At the r2SCAN+rVV10 level, AgFe2GaTe4 (I-42m) shows a field gradient Vzz (Ag) of 0.17 ×10²¹ V/m², a field gradient's asymmetry (Ag) of 0.10, a field gradient Vzz (Fe) of 15.4 ×10²¹ V/m², a field gradient's asymmetry (Fe) of 0.00, a field gradient Vzz (Ga) of -1.22 ×10²¹ V/m² and a field gradient's asymmetry (Ga) of 0.00.
According to r²SCAN, As3Pd2Sr3 (Cmcm) has a net magnetic moment of 0.0 μB/atom.
At the r2SCAN+DMFT at 600 K level, Pb3Cu8O16 (P-4) (double counting: following, bands: r2scan, kelvin: 600) shows a magnetic ions' share of the states at the poorer edge of the gap by DMFT, taken as 0 if there is no gap or a wide band sets it of 0.00 %.
At the rev-vdW-DF2 level, orthorhombic germanium selenide shows a volume of 23 Å³/atom. Experiment gives GeSe (Pnma) a volume of 22.91 Å³/atom (diffraction).
At the r2SCAN+U level, O24P6SbV5 (P1) shows a nearest neighbours (P–O) of 1.50 Å, a nearest neighbours (V–O) of 1.91 Å and a nearest neighbours (Sb–O) of 2.22 Å.
According to r2SCAN+rVV10, R-3m Bi4Se3(0001) on Fm-3m Rh(111) has a work of separation of 1.83 J/m², a shortest distance across of 2.67 Å and a contact potential of -1.25 eV.
At the r²SCAN level, neutral N on the As site (N_As) in As2GaIn3N2 (Amm2) (supercell of 32 atoms) shows a density of states within about 0.4 eV of the Fermi level of 0.110 states/eV per atom.
According to r²SCAN, BaO6PuSc (P-31c) has a magnetisation of 0.078 T.
According to r²SCAN, the (010) Ga3Ti2Zn surface (Cmmm) (Ga-terminated, with Ti beneath) has a surface energy of 1.5 J/m2.
According to rev-vdW-DF2+U, Ca-site La (La_Ca) in BaBiCaCuO5 (P4mm) (substituted fraction x = 1/4) has a density of states within about 0.4 eV of the Fermi level of 0.278 states/eV per atom, a spin polarisation near the Fermi level of 4.47 %, a net spin moment of the cell of 0.116 μB and a largest spin moment on one atom of 0.071 μB.
According to r²SCAN, Ga2Ni3Tb (P6/mmm) has a mean Bader charge (Tb) of 1.57 e, a mean Bader charge (Ni) of -0.52 e and a mean Bader charge (Ga) of 0.00 e.
At the r²SCAN level, the (010) BaCuO6Se2 surface (C2/c) (terminated by half a plane of O, with half a plane of O and 2 O beneath, from the bulk band edges) shows a surface ionization energy of 5.5 eV.